Ta2Ag (P-3m1) by DFT (r2SCAN) -> calculated band gap E$_{g}$ 0.00 eV
Cs$_{2}$WF$_{6}$ (C2/m) by DFT-PBE -> calculated band gap E$_{g}$ 0.20 eV
Ca2ThMn4Si4 (I4mm) by DFT (r2SCAN) -> calculated band gap E$_{g}$ 0.00 eV
Ca$_{5}$P$_{8}$ (C2/m) by GW (G0W0@r2SCAN) -> calculated band gap E$_{g}$ 2.14 eV
alpha-quartz BeF$_{2}$ (P3$_{1}$21) by GW (G0W0@PBEsol) -> calculated band gap E$_{g}$ 13.16 eV
Bi$_{2}$ZnO$_{6}$ (P4$_{2}$/mnm) by hybrid DFT (HSE06) -> calculated band gap E$_{g}$ 0.51 eV [expt.: band gap 1.8 eV (approximate, n-type conducting)]
cubic Na3Sb (Fm-3m) by PBE+SOC -> calculated band gap E$_{g}$ 0.35 eV [expt.: Na3Sb (hexagonal, P63/mmc): band gap 1.1 eV (n-type photocathode)]
ZnO, +1.2% (0001) biaxial strain by HSE06@PBE -> calculated band gap E$_{g}$ 2.59 eV [expt.: unstrained ZnO (wurtzite, P63mc): band gap 3.2 eV]
PaRu$_{3}$B (Pm-3m) by DFT (r2SCAN) -> calculated band gap E$_{g}$ 0.00 eV
galena (PbS) (Fm-3m), NaCl-type starting structure by GW (G0W0@PBE) -> calculated band gap E$_{g}$ 0.52 eV [expt.: band gap 0.41 eV (powder, diffuse reflectance)]
CsBa$_{2}$InPa$_{2}$O$_{9}$ (Amm2) by hybrid DFT (HSE06) -> calculated band gap E$_{g}$ 4.81 eV
TlAuF4 (P4/mbm) by hybrid DFT (HSE06) -> calculated band gap E$_{g}$ 2.67 eV
Li$_{2}$PtSe$_{2}$ (Cmc2$_{1}$) by r2SCAN+rVV10 -> calculated band gap E$_{g}$ 0.88 eV
FeNi2P2 (C2/m) by DFT (r2SCAN) -> calculated band gap E$_{g}$ 0.00 eV
IrAsS (Pca2$_{1}$) by r2SCAN+rVV10 -> calculated band gap E$_{g}$ 1.63 eV
RbAgTe (Pmma) by HSE06+D3 -> calculated band gap E$_{g}$ 1.78 eV
RbEuGdF$_{6}$ (P-6) by DFT-PBE -> calculated band gap E$_{g}$ 0.00 eV
AlBN$_{2}$ (R3m) by DFT (LDA) -> calculated band gap E$_{g}$ 2.80 eV
GaAl$_{2}$N$_{3}$ (P3m1), -3% (0001) biaxial strain, out-of-plane dimension fixed by PW91 -> calculated band gap E$_{g}$ 2.94 eV [expt.: GaAl2N3 (alloy, P63mc): band gap 4.87 eV (film, optical transmittance and reflectance)]
Li2YCuAs2 (P3m1) by DFT-PBE -> calculated band gap E$_{g}$ 0.00 eV
Lu$_{2}$O$_{2}$S (P-3m1) by hybrid DFT (HSE06) -> calculated band gap E$_{g}$ 4.14 eV [expt.: optical gap 4.48 eV (at an unstated temperature, by diffuse reflectance, on a powder)]
VMoO5 (P4/nmm) by hybrid DFT (HSE06) -> calculated band gap E$_{g}$ 3.31 eV [expt.: VMoO5 (P4/n): optical gap 0.9 eV (direct allowed extrapolation, lower of two edges, photoacoustic spectroscopy)]
Ba$_{2}$Pb (Fm-3m) by hybrid DFT (HSE06) -> calculated band gap E$_{g}$ 0.40 eV
Zr2NbCN2 (I4mm) by optB86b-vdW -> calculated band gap E$_{g}$ 0.00 eV
K2BeGeSe4 (I-42m) by GW (G0W0@r2SCAN) -> calculated band gap E$_{g}$ 3.43 eV
BaMgAsH (P3m1) by hybrid DFT (HSE06) -> calculated band gap E$_{g}$ 2.46 eV
cubic K$_{2}$OsBr$_{6}$, +2% axial strain along [001] at fixed cross-section by RPBE -> calculated band gap E$_{g}$ 0.00 eV
LiBeH$_{3}$ (R-3) by DD-RSH-CAM -> calculated band gap E$_{g}$ 7.20 eV
Lu(BF4)F2 (I-4) by hybrid DFT (HSE06) -> calculated band gap E$_{g}$ 10.16 eV
Sr$_{5}$Pb$_{3}$TeBr$_{14}$ (Imm2) by HSE06+D3 -> calculated band gap E$_{g}$ 3.02 eV
Na$_{2}$Sr$_{2}$Ti$_{4}$VSi$_{2}$O$_{16}$(PO$_{4}$) (C2) by DFT (r2SCAN) -> calculated band gap E$_{g}$ 3.26 eV
CdIBr (Pmn2$_{1}$) by HSE06+D3 -> calculated band gap E$_{g}$ 2.74 eV